Simulation summary

Q: What does r²SCAN give for Pd8AuSi2 (space group Immm)?
A: The colour CIELAB (L*) is 83, the colour CIELAB (a*) is 1, the colour CIELAB (b*) is 6 and the colour CIELAB (C*) is 6.

Q: What does r²SCAN give for Mg$_{3}$Zr$_{5}$ (space group Pmm2)?
A: The mean Bader basin volume (Mg) is 11.3 Å³ and the mean Bader basin volume (Zr) is 29.9 Å³.

Q: What does DFT-LDA give for strontia (SrO) (space group P6$_{3}$/mmc) ((11$\bar{2}$0) in-plane biaxial strain of -1%)?
A: The computed smallest direct gap is 3.177 eV.
As measured, unstrained SrO (NaCl structure, Fm-3m) has a smallest direct gap of 5.79 eV (2 K, at X).

Q: What does HSE give for substitutional Sm on the Ag site in Ag10Si4O13 (space group P-1) (site 2i at 0.21 0.17 0.56) (remark: further charges may be stable; 4f levels left out)?
A: The transition level above valence band (+2/+1) is 1.42 eV, the transition level below conduction band (+2/+1) is 0.21 eV, the transition level above valence band (+1/0) is 1.58 eV and the transition level below conduction band (+1/0) is 0.05 eV.

Q: What does r²SCAN give for Heusler Ru$_{2}$TaGa?
A: The interband ε2 (3 eV) is 27 and the interband ε2 (5 eV) is 13.

Task: estimate the GGA-PBEsol result for barium difluoride (BaF$_{2}$) (space group P4/nmm).
Answer: volume 18 Å³/atom
When BaF2 (Fm-3m) is measured, the volume is 19.86 Å³/atom (diffraction).

Q: What does r²SCAN give for TiNiRh$_{2}$ (space group P4/mmm) (remark: metallic, and in good metals electrons carry most of the heat)?
A: The bulk over shear modulus is 1.92, the longitudinal sound speed is 6.28 km/s, the transverse sound speed is 3.48 km/s, the mean sound speed is 3.87 km/s, the Debye temperature is 489 K and the minimum lattice thermal conductivity is 1.3 W/(m K).

Q: What does r²SCAN give for Ca$_{3}$Cu$_{2}$O$_{5}$ (space group Immm)?
A: The isochoric specific heat at 298 K is 0.631 J/(g K).

Q: What does vdW-DF3-opt2 give for Zr2SnC MAX phase (space group P63/mmc)?
A: The volume is 18 Å³/atom.

Task: estimate the r²SCAN result for LaCuAuSn$_{2}$ (space group P4/nmm).
Answer: plasma frequency 3.99 eV, rms Fermi velocity 5.88 ×10⁵ m/s, resistivity times mean free path 19.6 ×10⁻¹⁶ Ω m², lowest plasma frequency 3.72 eV, highest plasma frequency 4.12 eV and resistivity times mean free path along best axis 18.0 ×10⁻¹⁶ Ω m²

Task: estimate the HSE06+D3(BJ) result for ditungsten trinitride (W$_{2}$N$_{3}$) (space group P6$_{3}$/mmc) (under an applied pressure of 6 GPa).
Answer: density of states within about 0.2 eV of the Fermi level 0.266 states/eV per atom

Q: What does r²SCAN give for KCd$_{2}$Zn$_{2}$As$_{2}$P (space group R$\bar{3}$m)?
A: The r2SCAN gap without the coupling is 0.65 eV.

Q: What does r²SCAN give for Ca$_{2}$RhPt$_{4}$Ge$_{3}$ (space group P$\bar{4}$m2)?
A: The field gradient Vzz (Ca) is 1.65 ×10²¹ V/m², the field gradient's asymmetry (Ca) is 0.51, the quadrupole coupling size (Ca) is 1.63 MHz, the highest NQR line (Ca) is 0.340 MHz, the field gradient Vzz (Rh) is -5.35 ×10²¹ V/m² and the field gradient's asymmetry (Rh) is 0.00.

Task: estimate the r²SCAN and r²SCAN+rVV10 result for BaAu$_{2}$S$_{2}$ (space group I4$_{1}$/amd).
Answer: highest polar longitudinal frequency 362 cm-1

Task: estimate the r²SCAN+U result for Sr$_{2}$Co(SO$_{3}$)$_{3}$ (space group P$\bar{1}$) (remark: without scattering by spins).
Answer: lattice thermal conductivity along a at 300 K by the Boltzmann equation in r2SCAN+U 1.34 W/(m K), lattice thermal conductivity along b at 300 K by the Boltzmann equation in r2SCAN+U 1.03 W/(m K), lattice thermal conductivity along c at 300 K by the Boltzmann equation in r2SCAN+U 1.46 W/(m K), lattice thermal conductivity in its best direction at 300 K by the Boltzmann equation in r2SCAN+U 1.55 W/(m K) and mean lattice thermal conductivity with one isotope of each element at 300 K by the Boltzmann equation in r2SCAN+U 1.30 W/(m K)

Task: estimate the r²SCAN+rVV10 result for FeC6N2H4Br2 (space group Pmc21).
Answer: gap slope with pressure -74.9 meV/GPa, computed gap slope with log volume 1.08 eV, computed least direct gap slope with log volume 0.67 eV, log moment slope with log volume 0.01 and hydrostatic bulk modulus 14.4 GPa

Q: What does HSE give for AgCs2AlF6 (space group Fm-3m)?
A: The density is 5.055 g/cm³, the mean distance to the nearest neighbour is 2.164 Å, the lattice constant a is 8.777 Å and the mean distance from the Cs site to its 12 nearest neighbours is 3.124 Å.
Experimentally, AgCs2AlF6 (Fm-3m) has a = 8.729 Å (cubic elpasolite, high-pressure form).

Task: estimate the r²SCAN+rVV10 result for In$_{3}$PS$_{3}$ (space group Pmn2$_{1}$).
Answer: bulk over shear modulus 2.21, longitudinal sound speed 3.51 km/s, transverse sound speed 1.86 km/s, mean sound speed 2.08 km/s, Debye temperature 209 K and minimum lattice thermal conductivity 0.46 W/(m K)

Task: estimate the HSE result for Mg3Au2Cu (space group Cmmm).
Answer: lowest optical phonon at the zone centre (negative if imaginary) 41.52 cm⁻¹

Task: estimate the r²SCAN+rVV10 result for C$_{10}$H$_{8}$Au$_{2}$Br$_{6}$N$_{2}$ (space group C2/c).
Answer: field gradient Vzz (N) -1.80 ×10²¹ V/m², quadrupole coupling size (N) 0.888 MHz and highest NQR line (N) 0.887 MHz

Task: estimate the r²SCAN result for lanthanum orthotellurate (La$_{2}$TeO$_{6}$) (space group P321).
Answer: electrons per atom (filled shells, La 5d) 1.1, band centre from the valence band top (filled shells, La 5d) -2.32 eV, electrons per atom (filled shells, La 4f) 0.2, band centre from the valence band top (filled shells, La 4f) -1.37 eV, electrons per atom (filled shells, Te 5s) 0.7 and band centre from the valence band top (filled shells, Te 5s) -8.64 eV

Q: What does r²SCAN give for La$_{3}$Fe$_{2}$Ge$_{2}$N$_{3}$ (space group I4/mmm)?
A: The electrons per atom (filled shells, La 5d) is 1.5, the band centre from the Fermi level (filled shells, La 5d) is -2.75 eV, the electrons per atom (filled shells, La 4f) is 0.2, the band centre from the Fermi level (filled shells, La 4f) is -2.17 eV, the electrons per atom (filled shells, Fe 3d) is 6.8 and the band centre from the Fermi level (filled shells, Fe 3d) is -2.52 eV.

Q: What does r²SCAN give for a random alloy of (Cu$_{0.25}$Ag$_{0.75}$)$_{2}$O (space group Pn$\bar{3}$m)?
A: The mixing energy is -11.3 meV/atom, the interaction parameter is -0.091 eV per shared site, the density is 7.03 g/cm³ and the volume above Vegard's law is 0.0 %.

Task: estimate the r²SCAN result for Ni$_{2}$SiP$_{3}$ (space group P2$_{1}$).
Answer: formation energy -0.3 eV/atom

Task: estimate the r²SCAN result for Zr$_{5}$MoN$_{6}$ (space group C2/m).
Answer: daylight through a 10 nm film 29 %, width of hyperbolic range 0.10 eV and mean interband ε2 from 800 to 2500 nm 32

Q: What does r²SCAN give for NaSrAlH$_{6}$ (space group F$\bar{4}$3m) (strained +4.5% in shear between [001] and [110])?
A: The lowest optical phonon at the zone centre (negative if imaginary) is -153.0 cm⁻¹, the mean electronic relative permittivity is 3.569 and the long-wavelength refractive index (mean over directions) is 1.889.

Q: What does r²SCAN give for LaRhPdSn$_{2}$ (space group P4/nmm)?
A: The elastic constant (C11) is 154 GPa, the elastic constant (C12) is 74.4 GPa, the elastic constant (C13) is 95.5 GPa, the elastic constant (C33) is 146 GPa, the elastic constant (C44) is 42.2 GPa and the elastic constant (C66) is 44.2 GPa.

Q: What does r²SCAN give for neodymium oxytungstate (Nd$_{2}$WO$_{6}$) (space group P2$_{1}$2$_{1}$2$_{1}$)?
A: The elastic constant (C44) is 51.4 GPa, the elastic constant (C55) is 57.2 GPa and the elastic constant (C66) is 65.3 GPa.

Q: What does MACE-MPA-0 (machine-learned potential) give for TaNbAs$_{4}$ (space group Cm) (+3% uniaxial strain parallel to [001])?
A: The lowest optical phonon at the zone centre (negative if imaginary) is 113.7 cm⁻¹.

Task: estimate the r²SCAN+rVV10 with HSE06 band edges result for the Ta$_{2}$Se/monolayer WSi$_{2}$N$_{4}$ junction (remark: this method failed a lab check: a barrier's change between two contacts, against spectra).
Answer: electron barrier 0.887 eV and hole barrier 1.807 eV

Task: estimate the r²SCAN+rVV10 result for C$_{19}$H$_{12}$O$_{2}$S$_{2}$ (space group C2/c).
Answer: mean electron effective mass 3.50 m_e

Task: estimate the r²SCAN result for Ti$_{4}$Ta$_{9}$V$_{5}$Ge$_{6}$C$_{12}$ (space group P3m1).
Answer: shear modulus 123 GPa and Young's modulus 311 GPa